Calculated properties

* AlGe3Pd4Y2 in P-4m2, No. 115: r2SCAN N(EF) 0.50 per eV per atom
* gallium(III) antimonide: r²SCAN+D3 elastic stiffness coefficient c33 89.0 GPa, elastic stiffness coefficient c44 44.8 GPa, elastic stiffness coefficient c66 44.8 GPa [expt.: C44 43.16 GPa (298 K, ultrasonic wave velocities)]
* antimony chloride oxide in C2/m, No. 12: r²SCAN+rVV10 distance to the convex hull 53 meV atom⁻¹, crystal binding energy relative to isolated atoms 3.60 eV/atom, crystallographic density Dx 3.97 g/cm^3, SOC-corrected formation energy -1.274 eV/atom [expt.: SbOCl (P21/c): density 4.31 g/cm³ (directly measured density); SbOCl (monoclinic, P21/c): formation enthalpy -380 kJ/mol (298 K)]
* CaSiN2 in Pbca, S on N's site, site 8c at 0.15 0.72 0.04: HSE06 (+/−) level relative to the valence band maximum 3.97 eV, (+/−) level's depth below the conduction band minimum 0.78 eV